Simulation summary

ordered Mg$_{0.5}$Hg$_{0.5}$Te (#122) by r2SCAN+rVV10 shifted to the HSE06 gap -> calculated onset–gap separation (E$_{onset}$ − E$_{gap}$) 0.03 eV, direct optical absorption onset E$_{onset}$ at 10 μm⁻¹ 2.57 eV, 589 nm absorption coefficient due to k-conserving transitions 5.0 per μm, photovoltaic efficiency limit of a 0.5 μm film from direct optical transitions 28.4 %
ordered PdSe$_{0.875}$S$_{0.125}$ (#1), at a pressure of 3 GPa by PBEsol -> V/N 18.7 Å3/atom
MgCd3Se4 (P3m1), Sb substituting for Se (site 1 of 4), 1 in 16 by r2SCAN+D4 (remark: doubtful: the moment doesn't fit the electron count, so bands are partly filled on this k-mesh) -> cell spin magnetic moment 0.778 μB, highest spin moment of any atom 0.249 μB
Ga$_4$AuPt$_3$Sr$_2$ (#21) by r2SCAN -> lattice constant a 6.304 Å, cell length b 6.369 Å, length of lattice vector c 10.07 Å
rock-salt ScSe (Fm-3m), Ge substituting for Sc, 1 in 16 by PBEsol -> near-Fermi-level density of states (DOS, window half-width ≈ 0.4 eV) 0.580 states/eV per atom
Hf$_2$SSe$_2$Te (#156), under uniaxial strain of +1.5% in the [11-20] direction, other dimensions fixed by rev-vdW-DF2 -> near-Fermi-level density of states (DOS, window half-width ≈ 0.2 eV) 0.212 states/eV per atom
MoZnCsF$_6$ (#74) by r2SCAN+U -> Cs 5p PDOS per atom integrated over occupied states 6.0, cesium 5p band centre (filled states only, valence band top at zero) -7.34 eV, Zn 3d PDOS per atom integrated over occupied states 10, zinc 3d band centre (filled states only, valence band top at zero) -4.20 eV, Mo 4d PDOS per atom integrated over occupied states 3.8, molybdenum 4d band centre (filled states only, valence band top at zero) -2.63 eV
Ti$_2$MnO$_4$ (#88) by r2SCAN+U -> V/N 11.6 Å3/atom
(101) Al$_8$Cr$_4$Lu surface (#139), outermost layer a half-occupied layer of Al, subsurface LuCr$_2$Al$_2$ by r2SCAN -> E$_{vac}$ − E$_F$ 4.07 eV
VTa$_2$O$_7$ (#14) by r2SCAN+U+rVV10 (remark: the magnetic order is undecided) -> largest atomic magnetic moment 0.78 μB, saturation magnetic polarisation J$_s$ 0.09 T, energy of the lowest non-ferromagnetic order relative to the ferromagnetic state 0.0 meV per magnetic atom
TlNa$_2$PSe$_4$ (#121), at a pressure of 4 GPa by LDA (remark: without LO-TO splitting) -> highest phonon wavenumber at q = 0 (without LO–TO splitting) 425 1/cm
Cmcm InVO4(001) on Pnma SnSe(100) by r2SCAN+rVV10 -> work of separation per unit area 0.88 J/m2, smallest cross-interface atomic separation 2.14 Å, interfacial dipole energy 0.35 eV
C14H15N3S (P-1) by r2SCAN+rVV10 -> minimum H–N interatomic distance 1.02 Å, minimum C–H interatomic distance 1.08 Å, minimum C–N interatomic distance 1.29 Å, distance between nearest carbon atoms 1.37 Å, minimum C–S interatomic distance 1.68 Å
AlAu (#11) by HSE06 -> calculated band-gap energy 0.00 eV; vs lab value: band gap 0 eV (monoclinic B31, metallic, no gap)
LaMnRuGe2 (I-4m2) by r2SCAN -> net magnetic moment μ 0.56 μB per atom
Nb$_4$TaC$_4$ (#87) by r2SCAN -> formation energy -0.66 eV per atom
CrGaS$_3$ (#15) by r2SCAN -> T$_N$ 66 K, MFA critical temperature T$_c$ 177 K, Curie–Weiss temperature 141 K
BaMgPd2Zn2 (P-3m1) by HSE06 -> calculated band-gap energy 0.00 eV
Ba$_3$P$_4$ (#43), 300 K by r2SCAN+rVV10 -> phonon frequency at which cumulative κ$_{lat}$ reaches 50% of the total 31 1/cm, phonon frequency at which cumulative κ$_{lat}$ reaches 90% of the total 76 1/cm
Rb$_2$GeCl$_6$ (#225) by HSE06 -> calculated smallest direct gap 3.26 eV, calculated E$_{gap}$ with SO coupling 3.23 eV
Pt$_3$Rh$_4$Ru$_2$ (#12) by r2SCAN -> volume-normalized absorption cross section of a small nanosphere in water (400–700 nm) 6.6 μm²/μm³, volume-normalized absorption cross section of a small nanosphere in water (700–1350 nm) 1.5 μm²/μm³
RuZrCaO$_6$ (#163) by r2SCAN -> net magnetic moment μ 0.22 μB per atom
SnLi$_2$Na$_4$O$_5$ (#107) by HSE06 -> calculated smallest direct gap 4.02 eV, calculated E$_{gap}$ with SO coupling 4.02 eV, calculated smallest direct gap including spin–orbit coupling (SOC) 4.02 eV
NiTa$_4$P (#124) by r2SCAN -> density of states at the Fermi energy including spin-orbit interaction 0.70 per eV per atom, binding energy per atom relative to free atoms (SOC included) 6.85 eV per atom
β-Si$_3$N$_4$ (#176), interstitial H (H$_\text{i}$) diffusion, q=+1 by HSE06 -> migration barrier height along [0 0 1] 1.24 eV
BaFeB$_2$O$_6$ (#2) by r2SCAN+U -> largest spin magnetic moment in an atom-centered sphere 3.57 μB
PdIr$_3$Y$_2$Ge$_4$ (#115) by r2SCAN -> Y 4d PDOS per atom integrated over occupied states 2.0, occupied Y 4d band centre relative to E$_F$ -2.74 eV, Ir 5d PDOS per atom integrated over occupied states 8.1, occupied Ir 5d band centre relative to E$_F$ -3.16 eV, Pd 4d PDOS per atom integrated over occupied states 9.2, occupied Pd 4d band centre relative to E$_F$ -3.93 eV
SrCo$_2$As$_2$O$_8$ (#148) by r2SCAN+U -> Curie–Weiss temperature 36 K
Ta$_{0.63}$Al$_{0.24}$La$_{0.13}$O$_x$ glass by r2SCAN (remark: a learned potential made the glass) -> dielectric constant κ (static) 16.137
beta-Sn (#141), -3.6% uniaxial deformation along [100] by PBEsol -> lowest zone-center optical phonon frequency (negative if imaginary) 34.69 1/cm, λ$_{ep}$ 0.816, mean free path of electrons at 300 K 8.886 nm; vs lab value: unstrained Sn (I41/amd): electron–phonon coupling constant 0.72 (tunnelling)
chalcopyrite ZnSiAs$_2$, Zn-site Hf, 25% Hf doping by LDA -> calculated largest eigenvalue gap in the neighborhood of the Fermi level 0.804 eV, calculated HOMO-LUMO gap 0.000 eV; vs lab value: undoped ZnSiAs2 (I-42d): band gap 1.7 eV
NiP2Se6 (C2) by r2SCAN with spin–orbit coupling (remark: The undoped crystal's own electrons and holes change the coefficient by 10 μV/K or more up to 10¹⁸ per cm³ at 300 K, up to 10²⁰ at 600 K and up to 10²¹ at 900 K, and the second set's often at heavier doping and lower temperature too. Those values, of which some even have their sign reversed, hang on the gap, and on giving electrons and holes the same relaxation time. r2SCAN usually makes a gap too narrow. HSE06 gives these bands a gap of 0.56 eV) -> undoped thermopower S at 300 K with relaxation time inversely proportional to the DOS 322 μV/K, undoped thermopower S at 600 K with relaxation time inversely proportional to the DOS 140 μV/K, undoped thermopower S at 900 K with relaxation time inversely proportional to the DOS 57 μV/K